Experiment gives C34H22S4 (C2/m) a = 10.868, b = 20.973, c = 5.946 Å (single crystal, 150 K, single-crystal X-ray diffraction, on the paper's own axes). We ran rVV10 on C34H22S4 in C2/m, no. 12 (at 0.5 GPa) and found that its a-axis lattice constant is 10.40 Å, its cell length b is 20.85 Å, its lattice constant c is 5.871 Å, its density is 1.476 g/cm^3, its average distance from each atom to its closest neighbor is 1.197 Å and its shortest bond length from S to its first coordination sphere is 1.761 Å. When GeSiTi in Fdd2, no. 43 (+3% uniaxial strain along [100]) is calculated with DFT (r2SCAN), the a-axis lattice constant is 5.058 Å, the cell length b is 8.575 Å, the lattice constant c is 8.427 Å, the density is 5.401 g/cm^3, the average distance from each atom to its closest neighbor is 2.582 Å and the shortest bond length from Si to its first coordination sphere is 2.580 Å. When ordered In0.75Al0.25P0.75As0.25 in Amm2, no. 38 (-1.2% biaxial strain in the (010) plane) is calculated with DFT (r2SCAN), the a-axis lattice constant is 4.090 Å, the cell length b is 8.325 Å, the lattice constant c is 11.55 Å, the density is 4.553 g/cm^3, the average distance from each atom to its closest neighbor is 2.462 Å and the shortest bond length from Al to its first coordination sphere is 2.387 Å. We ran DFT (r2SCAN) on gold at the tungsten position (Au_W) in tungsten diarsenide in C2/m, no. 12 (1 in 12) and found that its a-axis lattice constant is 9.131 Å, its cell length b is 3.439 Å, its lattice constant c is 7.647 Å, its mean distance between the dopant and its 11 nearest neighbours is 2.954 Å and its volume change per atom is 2.070 %. When FePt5Zn4 in P4/mmm, no. 123 is calculated with DFT (r2SCAN), the a-axis lattice constant is 2.831 Å, the lattice constant c is 17.61 Å, the density is 15.21 g/cm^3, the average distance from each atom to its closest neighbor is 2.663 Å and the closest atom–atom distance is 2.658 Å. As measured, CrB2 (P6/mmm) has a = 2.971, c = 3.068 Å (powder, 300 K, X-ray diffraction). When AlB2-type chromium diboride is calculated with vdW-DF2, the a-axis lattice constant is 2.972 Å and the lattice constant c is 3.150 Å. When Fe3Ni6PdPt2 in Pmm2, no. 25 is calculated with DFT-PBEsol, the a-axis lattice constant is 3.614 Å, the cell length b is 3.649 Å, the lattice constant c is 10.82 Å, the density is 11.82 g/cm^3 and the average distance from each atom to its closest neighbor is 2.517 Å. Experiment gives MgH2 (P42/mnm) a = 4.501, c = 3.01 Å (α, rutile). We ran r2SCAN0 on α-magnesium dihydride in P42/mnm, no. 136 and found that its a-axis lattice constant is 4.468 Å and its lattice constant c is 2.989 Å. When Ni substituting for Au in Au in Im-3m (1.85% Ni) is calculated with DFT (r2SCAN), the a-axis lattice constant is 3.271 Å, the mean distance between the dopant and its 8 nearest neighbours is 2.701 Å and the volume change per atom is -0.336 %. When SiGe4C in I-4m2 (at 3 GPa) is calculated with DFT (r2SCAN), the a-axis lattice constant is 3.679 Å, the lattice constant c is 15.82 Å, the density is 5.129 g/cm^3, the average distance from each atom to its closest neighbor is 2.219 Å and the mean bond length between the Si site and its 4 nearest neighbours is 2.320 Å. We ran HSE06+D3 on ordered Zr0.5Ti0.5SeS in P2/m, no. 10 (-0.75% biaxial strain in the (100) plane) and found that its a-axis lattice constant is 6.129 Å, its cell length b is 3.572 Å, its lattice constant c is 6.174 Å, its density is 4.440 g/cm^3, its average distance from each atom to its closest neighbor is 2.486 Å and its shortest bond length from Se to its first coordination sphere is 2.553 Å. When N3Ti5V in Cmmm, no. 65 is calculated with DFT (r2SCAN), the a-axis lattice constant is 6.975 Å, the cell length b is 20.57 Å and the lattice constant c is 3.000 Å.